First-principles data

CdPo (F-43m), temperature: 300 by Boltzmann equation in r²SCAN+rVV10 (remark: without scattering by electrons) => average lattice thermal conductivity at 300 K (r2SCAN+rVV10) 2.45 W/(m K), r2SCAN BTE phonon thermal conductivity κph in the direction of poorest heat conduction at 300 K 2.45 W/(m K), ratio of maximum to minimum directional lattice thermal conductivity at 300 K from the Boltzmann transport equation with the r2SCAN functional 1.00
a-La-Nb-Zr-Bi-O (cation ratio La:Nb:Zr:Bi = 32:28:28:12) by r²SCAN+rVV10 (remark: a learned potential made the glass) => mass density ρm 5.97 g/cm^3
Zr₃Ni₄Ge₂Si₂ (Immm) by r²SCAN => ρλ product along the least favorable axis 143 ×10⁻¹⁶ Ω m²
Rb₃CeBi₂Te₆ (C2/m) by r²SCAN+rVV10 => mean Bader charge on rubidium atoms 0.77 e, mean Bader charge on cerium atoms 1.72 e, mean Bader charge on bismuth atoms 0.91 e, mean Bader charge on tellurium atoms -0.98 e
Cs₂BaPb₂Te₄ (C2/m), sheared by +3.6% between the [001] and [010] axes by GW (G0W0 from HSE06) => computed minimum direct band gap 1.699 eV
barium metaplumbate (Imma) by r²SCAN => cell volume per atom 15.8 Å³ per atom; vs experiment: volume = 15.44 Å³/atom (diffraction)
SrCu₂S₂ (I4₁/amd) by HSE => computed direct band gap 3.07 eV, computed fundamental gap including spin–orbit effects 3.06 eV
ThRh₂Ge₂ (105) surface (I4/mmm) by r²SCAN => workfunction 3.77 eV
film of Pd(001) on Mo-terminated SrMoO₃(001) by r²SCAN+rVV10 => work of separation 2.29 J m⁻², work of adhesion (capped at twice the metal surface energy) 2.29 J m⁻², Young's contact angle 85 °, separation between the metal and substrate slabs 2.16 Å
BaSrInWO6 (C2/c) by r²SCAN+U shifted to the HSE06 gap => refractive index at 589 nm in a direction 16° from the a axis 2.16, refractive index n for 589 nm light polarised at 16° to the c axis 2.18, index of refraction along b at a wavelength of 589 nm 2.23
Sr₃Mg₂Cu₄ (C2/m) by r²SCAN => ε″ (interband, 3 eV) 3.9, ε″ (interband, 5 eV) 2.7
V2FeRu (P4/mmm) by r²SCAN => net magnetic moment μ 0.30 μB/atom
Ni₁₇O₄(AsO₆)₂(AsO₄)₄ (P2/m) by r²SCAN+U shifted to the HSE06 gap => refractive index at 589 nm in a direction 9° from the a axis 2.01, index of refraction along b at a wavelength of 589 nm 2.03, refractive index at 589 nm nearly normal to the ab plane 2.03
Ca2MgPoO6 (P21/c) by HSE => computed direct band gap 3.47 eV, computed fundamental gap including spin–orbit effects 3.32 eV, computed minimum vertical band gap in the presence of SOC 3.50 eV
NaInSTe (Cc) by HSE => cell volume per atom 32.1 Å³ per atom
half-Heusler YNiSb by r²SCAN0 => enthalpy of formation -1.09 eV per atom